At the an estimate of Ce³⁺'s light (PBEsol ΔSCF and a learned potential's force constants, scaled to measurement) level, GdSiO3 (space group P21/c) shows an est. Ce(III) 5d-to-4f transition energy in emission of 3.27 eV.
According to an estimate of Ce³⁺'s light (PBEsol ΔSCF and a learned potential's force constants, scaled to measurement), Sr3B2S6 (space group C2/c) has an est. Ce(III) 5d-to-4f transition energy in emission of 2.44 eV.
At the an estimate of Ce³⁺'s light (r2SCAN+U ΔSCF and a learned potential's force constants, scaled to measurement) level, Ba2LuH3O2 (space group Cccm) shows an est. Ce(III) 5d-to-4f transition energy in emission of 1.76 eV.
According to an estimate of Ce³⁺'s light (r2SCAN+U ΔSCF and a learned potential's force constants, scaled to measurement), Ba3Ga4O9 (space group P-1) has an est. Ce(III) 5d-to-4f transition energy in emission of 2.81 eV.
According to an estimate of Ce³⁺'s light (r2SCAN+U ΔSCF and a learned potential's force constants, scaled to measurement), lanthanum oxyiodide (space group P4/nmm) has an est. Ce(III) 5d-to-4f transition energy in emission of 3.07 eV.